First-principles data

crystal & symmetry & case & functional & average volume per atom [Å^3/atom] & observed \\
\hline
NaMg3Tl3Pb & R-3m, no. 166 & - & r2SCAN meta-GGA & 24.6 & - \\
Hg2Ta2O7 pyrochlore & - & - & r2SCAN meta-GGA & 13.1 & - \\
rhombohedral perovskite LaAlO3 & - & - & r2SCAN+rVV10 & 10.8 & volume 10.85 Å³/atom (diffraction) \\
D022 VAl3 & I4/mmm & - & WC & 14.5 & - \\
NaCl-type NaBr & - & 6 GPa & DFT (PBEsol) & 21.7 & NaBr (Fm-3m) at ambient pressure: volume 26.65 Å³/atom (305 K, diffraction) \\
BaLaFe8 & P-3m1, no. 164 & - & r2SCAN meta-GGA & 19.2 & - \\
ordered Cs0.4K1.6UO4 & P-1, no. 2 & spin-unpolarized & r2SCAN+rVV10 & 18.1 & - \\
RbN3 & P4/mmm & +1.5% biaxial strain in the (100) plane & PET-MAD-S 1.6 (machine-learned potential) & 20.0 & - \\
Ta4Ge2B3 & P6_3/mcm, no. 193 & - & r2SCAN meta-GGA & 13.4 & - \\
La3LuGe3 & R3c, no. 161 & - & r2SCAN meta-GGA & 27.8 & - \\
HfPdSi & F-43m, no. 216 & - & r2SCAN meta-GGA & 18.4 & HfPdSi (Pnma): volume 16.05 Å³/atom (diffraction) \\
(NO2)H4F5 & C2, no. 5 & - & optB86b-vdW & 11.0 & - \\